Simulation summary

Crystal, Space group, System, Functional, Result, experimental value
SrIn3Ge, I4mm, -, r2SCAN meta-GGA, ΔE_f -0.3 eV atom⁻¹, -
SnB2O3F2, P3, -, "r2SCAN, of the electrons alone, at long wavelengths", double refraction 0.061; refractive index (RI) 1.821, -
rocksalt AgBr, -, at 4 GPa, r2SCAN meta-GGA, calculated energy gap 1.2 eV, AgBr (Fm-3m) at ambient pressure: band gap = 2.7 eV (indirect)
CuAu-ordered CuInS2, P-4m2, -, "r2SCAN, quasi-harmonic to first order", thermal expansion coefficient along the c axis at room temperature calculated with r2SCAN 8.6 ppm/°C, -
GeH2·NH3·H2O, P2_1, -, the Bethe-Salpeter equation (on r2SCAN's bands), lowest singlet exciton binding energy from the Bethe–Salpeter equation 1.124 eV; first bright exciton energy above S_1 0.000 meV; energy difference ΔE between the first non-dark singlet state and the lowest singlet state 0.000 meV; total oscillator strength per unit volume of the lowest-energy bright exciton 5.38 per nm³; first bright exciton's oscillator strength in its most strongly absorbed polarisation 16.1 per nm³; singlet–triplet energy gap ΔE_ST 211.7 meV, -
BaPdCd, P6_3/mmc, -, isotropic Eliashberg theory in PBEsol, isotropic Eliashberg T_c 0.0 K, -
MoPo3O9, R-3, -, "r2SCAN, of the electrons alone, at long wavelengths", double refraction 0.223; refractive index (RI) 2.563, -
SrInPO4, Pnma, -, HSE06 hybrid DFT, calculated minimum direct energy gap 4.09 eV, -
Ba2VO3N, Pnma, -, r2SCAN meta-GGA, electronic dielectric permittivity ε_el (r2SCAN meta-GGA) 4.03, -
TiO(IO3)2, Cmc2_1, -, r2SCAN+rVV10, mass density 4.66 g/cm^3; energy above the lowest-energy combination of other phases 7 meV per atom; energy of cohesion 3.99 eV atom⁻¹, -
rutile-type RuO2, -, -1% uniaxial strain along [001], GGA-PBEsol, resistivity ρ at 300 K 48 uOhm cm, unstrained RuO2 (P42/mnm): resistivity = 35.2 μΩ cm (295 K)
LuB2C4, Pm, -, r2SCAN meta-GGA, magnetic moment per atom 0.0 μ_B/atom, -
La2Ir5B4, Fmmm, -, r2SCAN meta-GGA, magnetic moment per atom 0.0 μ_B/atom, -
U3Cu3P4, I-43d, -, GGA-PBE, volume 17 Å^3/atom, -
NeWS2, P-6m2, -, r2SCAN+D4, mass density 5.76 g/cm^3; energy above the lowest-energy combination of other phases 25 meV per atom, -
InTe, Fm-3m, at 8 GPa, PET-OMat-S (machine-learned potential), volume 27 Å^3/atom, InTe (Fm-3m) at ambient pressure: volume = 29.22 Å³/atom (diffraction)